crystal  symmetry  system  method  average volume per atom [Å3/atom]  experiment
yttrium orthotantalate  Cmc21, orthorhombic  -  r2SCAN  13.2  YTaO4 (P2/c): volume 12.25 Å³/atom (diffraction)
TiRhInO5  P21/c, monoclinic  -  r2SCAN  11.1  -
AuCaAs  P-6m2, hexagonal  -  r2SCAN  22.8  -
AgSrSF  P4/nmm, tetragonal  -  r2SCAN+rVV10  18.5  -
Nb2WS3Se3  P3m1, trigonal  -  rev-vdW-DF2  19.8  -
C14H4S12  P-1, triclinic  -2% biaxial strain parallel to (001)  r2SCAN+D3(BJ)  14.8  unstrained C14H4S12 (P-1): volume 15.67 Å³/atom (292 K, diffraction)
InPd4Sc5  P4/mmm, tetragonal  -  r2SCAN  18.8  -
neptunium trihydride  P-3m1, trigonal  +3.6% biaxial strain parallel to (0001)  r2SCAN  10.6  -
Tl27Rb14Cs  P-62m, hexagonal  -  r2SCAN  40.1  -
CuSrAs  P63/mmc, hexagonal  -  r2SCAN  22.4  -
Au6La5Ca  Immm, orthorhombic  -  MACE-MPA-0 (machine-learned potential)  26.7  -
GaHf2N  P63/mmc, hexagonal  -  PBEsol  15.1  -
carbon dioxide  Pbcn, orthorhombic  under 6 GPa  r2SCAN+D3(BJ)  10.8  CO2 (Pa-3) at ambient pressure: volume 14.82 Å³/atom (150 K, diffraction)
HgSb2Se4  C2/m, monoclinic  -  r2SCAN+rVV10  27.9  -
AgMnSc2C  P4/mmm, tetragonal  [001] axis strained uniaxially by +0.5%  PBEsol  15.5  -
V3Mo5  P4/mmm  -  HSE06  14.4  -
CuMnSr4O6  C2/m, monoclinic  -  CHGNet 0.3.0 (machine-learned potential)  15.2  -
NiCu2Al3  P4/mmm  -  r2SCAN+rVV10  12.4  -
orthorhombic lanthanum gallium oxide  Pnma, orthorhombic  -  B3LYP  12.2  volume 11.78 Å³/atom (diffraction)
Na2CrNpO6  P21/c  -  r2SCAN+U  11.8  -
Zn2Th  P6/mmm, hexagonal  -  r2SCAN+rVV10  21.1  volume 21.23 Å³/atom (diffraction)
Cu2TiSc  P4/mmm, tetragonal  -  PBEsol  15.3  -
RhNi14Mo  Amm2, orthorhombic  -  r2SCAN  11.1  -
TcCu2Br6  R-3, rhombohedral  -  r2SCAN+rVV10  25.1  -
Ga2Ge3O9  Cm, monoclinic  -  HSE06  10.6  -
GaAuSr  P-6m2, hexagonal  -  r2SCAN  25.1  -
InRhNbLi  F-43m, cubic  -  r2SCAN+rVV10  15.6  -
MnNa2Ge2Se6  I4/mcm, tetragonal  -  r2SCAN+rVV10  25.9  volume 26.19 Å³/atom (153 K, diffraction)
Sr3Pt4Ge2  C2/m  -  r2SCAN  23.3  -
YBO2Se  Cmc21, orthorhombic  -  AM05  19.2  -
Mg4Au  I4/mmm, tetragonal  -  HISS  20.5  -
CoAcSrO4  Ama2, orthorhombic  -  r2SCAN+U  13.7  -